Simulation summary

With PBE, we obtain for LiBaInSb2 in P2/m a calculated E$_{g}$ of 0.00 eV.
With a calculation of effective masses (r2SCAN on HSE06's structure, without spin-orbit coupling), we obtain for Sr2AlSbO6 in R3 an effective hole mass m$_{h}$* along the direction of smallest mass of 3.01 m₀, a hole effective mass in the heaviest direction of 5.72 m₀, an energy separation to the next band at the valence band maximum of 0.24 eV, a smallest splitting between the lowest and next conduction bands near the conduction band minimum of 2.84 eV and a minimum VB1–VB2 splitting over states near the VBM of 0.06 eV.
Calculations on GeC in R-3m (+1.2% biaxial strain in the (0001) plane) with GFN1-xTB (tight binding) yield a ΔE vs. the undeformed cell of 3.805 meV/atom and a mean biaxial stress (tension positive) of 3.827 GPa.
With HSE06, we obtain for the N$_\text{O}$ defect (site 2 of 3) in thortveitite-type In$_{2}$Si$_{2}$O$_{7}$ (with 14.3% nitrogen) (remark: doubtful) a calculated largest energy gap near the Fermi level of 2.491 eV.
With r2SCAN+rVV10, we obtain for RbLiCu$_{2}$I$_{4}$ in #23 a magnetic moment per atom of 0.00 μ_B/atom.
Calculations on CaWN$_{2}$ in #194 with r²SCAN yield a magnetic moment per atom of 0.00 μ_B/atom.
With LDA, we obtain for Mg$_{4}$NiAg$_{3}$Sb$_{4}$ in #215 (remark: doubtful) an alloy formation enthalpy from the F$\bar{4}$3m parent compounds MgNiSb and MgAgSb of -4.454 meV/atom.
Calculations on CuCrO$_{4}$ in #63 with r²SCAN yield a ρ$_{calc}$ of 4.28 g/cm^3 and a cohesive energy of the solid of 4.56 eV per atom.
With WC, we obtain for Nb$_{2}$C in #164 (at 6 GPa) a density of electronic states g(E) within roughly 0.2 eV on either side of the Fermi level of 0.482 states/eV per atom and a mean carrier speed at the Fermi energy of 3.132 10⁵ m/s.
Calculations on the Be$_\text{Al}$ (q = 0) defect in Be$_{4}$CuAl in #8 (-4.5% biaxial strain in the (110) plane, 36-atom supercell) with PW91 yield a density of electronic states g(E) within roughly 0.4 eV on either side of the Fermi level of 0.159 states/eV per atom.
Calculations on ScGa$_{6}$AlO$_{12}$ in #146 with HSE06 yield a calculated band gap with SOC of 5.11 eV.
Calculations on CeY$_{2}$Si$_{2}$ in #127 with PBE yield a maximum local magnetic moment of 0.58 μ_B, a μ_0M_s of 0.11 T, an abs(P(E$_{F}$)) of 27 % and an energetic preference for ferromagnetism over the lowest-lying alternative ordering of 5 meV per magnetic atom.
With r²SCAN, we obtain for ScIr$_{3}$B$_{2}$ in #191 (remark: the magnetic order is undecided) a magnetic moment per atom of 0.00 μ_B/atom.
With PBE, we obtain for ReOs in #187 a ρ$_{calc}$ of 21.44 g/cm^3, an energy above the lowest-energy combination of other phases of -12 meV/atom, a cohesive energy of the solid of 8.21 eV per atom and a N(E$_{F}$) of 0.65 per eV per atom.
Calculations on ZnO in F-43m (+1% biaxial strain in the (111) plane) with PBE+D4+U yield a volume of 11.0 Å3/atom. When unstrained ZnO (P63mc) is measured, the volume is 11.90 Å³/atom (293 K, diffraction).
Calculations on ScAlN$_{2}$ in #115 (fixed GaAlN$_{2}$ cell) with PBEsol yield a calculated minimum direct band gap of 2.821 eV.